Benchmark for witherite (BaCO3)

Density: calculated: PBE0 4.25 g/cm³; r²SCAN 4.29 g/cm³; HSE06 4.25 g/cm³; PBE 4.11 g/cm³; r2SCAN+rVV10 4.4 g/cm³; PBEsol 4.405 g/cm³ | expt.: 4.3 g/cm³ (witherite)
Static dielectric constant: calculated: r²SCAN 7.4; PBEsol 7.966; HSE06 7.9 | expt.: 8.5 (at 167 kHz); 8.53 (powder, 291 K, dielectric measurement at 200 kHz); 7.01 (powder, coaxial line at 900 MHz)
Volume: calculated: r2SCAN+D3 15.05 Å³/atom; r2SCAN+D4 15.09 Å³/atom; LDA 14.2 Å³/atom; RPBE 16.64 Å³/atom; PBEsol 14.91 Å³/atom; revPBE 16.43 Å³/atom; B3LYP 15.96 Å³/atom; AM05 15.28 Å³/atom; PBE 15.77 Å³/atom; vdW-DF3-opt2 14.99 Å³/atom; MS2 15.28 Å³/atom; HSE06 15.43 Å³/atom; r²SCAN 15.26 Å³/atom; PBE0 15.41 Å³/atom | expt.: 15.22 Å³/atom (diffraction)
Bulk modulus: calculated: r²SCAN 54 GPa; r2SCAN+rVV10 57 GPa | expt.: 50.4 GPa (witherite, single crystal, 298 K, high-pressure X-ray diffraction); 50 GPa (witherite, diamond-anvil direct volume measurement); 48 GPa (powder, high-pressure X-ray diffraction)
Lattice thermal conductivity at 300 K: calculated: Boltzmann equation in r2SCAN 2.54 W/(m K); Boltzmann equation in the hybrid HSE06, by the Boltzmann equation in HSE06 2.05 W/(m K); Boltzmann equation in PET-MAD, on a structure that the potential relaxed and DFT didn't, by the Boltzmann equation in a learned potential 2.12 W/(m K) | expt.: 2.3 W/(m K) (thermal conductivity, polycrystal, 99% dense, 308 K, steady state)
Highest zone-center phonon (calculated without LO-TO splitting): calculated: HSE06 1567 cm⁻¹; r²SCAN 1521 cm⁻¹; PBEsol 1506 cm⁻¹ | expt.: 1520 cm⁻¹ (unpolarised Raman)